First-principles data

Formula  Symmetry  Case  Method  Result  measured
aluminum oxide  No. 12  p-type carriers  HSE06 + spin-orbit coupling  absolute Seebeck coefficient S(T = 300 K) at doping level N = 1e+18 cm⁻³ 742 μV K⁻¹; absolute Seebeck coefficient S(T = 300 K) at doping level N = 1e+19 cm⁻³ 543 μV K⁻¹; absolute Seebeck coefficient S(T = 300 K) at doping level N = 1e+20 cm⁻³ 345 μV K⁻¹; absolute Seebeck coefficient S(T = 300 K) at doping level N = 1e+21 cm⁻³ 143 μV K⁻¹  -
LAMOX  No. 1  -  hybrid DFT (HSE06)  electronic contribution to the dielectric constant 4.10; refractive index 2.02; n_max − n_min 0.098; reflectance R (hν < Eg) 0.115; optical polarizability 22.5 Å³ per formula unit  -
CoPuBr6  C2/m  -  r2SCAN+U+rVV10  energy above hull (E_hull) 37 meV per atom; D_calc 5.17 g/cm3; ΔHf (incl. SOC) -1.221 eV per atom  -
CaTlKCl4  No. 107  -  r2SCAN shifted to the HSE06 gap + spin-orbit coupling  refractive index for 589 nm light polarised normal to the c axis 1.75; nc(589 nm) 1.79  -
Zn2V3TiC2  No. 156  -  DFT (r2SCAN)  Vzz(Ti) 3.13 ×10²¹ V/m²; EFG asymmetry parameter η at the Ti site 0.00; Ti quadrupolar coupling constant CQ (absolute value) 18.7 MHz; highest zero-field quadrupole resonance frequency of the Ti nuclei 4.01 MHz  -
Ga5InN3As3  No. 156  -  PET-MAD-S 1.6 (machine-learned potential)  lowest Γ-point phonon frequency excluding acoustic modes (imaginary reported as negative) 35.50 cm-1  -
silver aluminum oxide  No. 194  -  OFR2  V/N 11.0 A^3/atom  volume = 11.09 Å³/atom (diffraction)
V2SiC  No. 194  -  DFT (r2SCAN)  V/N 11.2 A^3/atom  -